formula; space group; case; method; remark; average volume per atom [Å^3/atom]; experiment
CrPd5Cu2; Pbam; -; r2SCAN; -; 14; -
HoTeH; P-6m2; -; r2SCAN; not the ground state; 20; -
Sc₂SbBi; P6₃/mmc, hexagonal; -; HSE06; -; 26; -
MgBr2·6H2O; C2/m; -; r2SCAN+rVV10; -; 11; -
Cr₂NiS₄; Fd3̄m, cubic; -; PBEsol; doubtful; 16; -
ReRa₂F₈; C2/m, monoclinic; -; r2SCAN; -; 20; -
Co₅WTa₂; Pmmm, orthorhombic; at 4 GPa; r2SCAN; -; 12; -
AuYBaTe₃; Cmcm, orthorhombic; -; r2SCAN+rVV10; -; 32; -
keithconnite (Pd₂₀Te₇); -; -; r2SCAN; -; 17; -
NbLaCa₂O₆; R3, rhombohedral; -; r2SCAN; -; 14; -
Ga₃YGe; P6₃mc, hexagonal; -; r2SCAN; -; 22; -
PtAu3; Pmm2; -; LDA; -; 16; -
TiSrO₃; P4mm, tetragonal; -; rigid-ion Morse (force field); doubtful; 12; TiSrO3 (Pm-3m): volume 11.91 Å³/atom (diffraction)
ScCuNaCl₆; C2, monoclinic; -; r2SCAN; -; 24; -
BiSnMoO6; P42nm; -; r2SCAN+U; -; 13; -
SbNS; P2₁/c, monoclinic; -; r2SCAN+rVV10; -; 30; -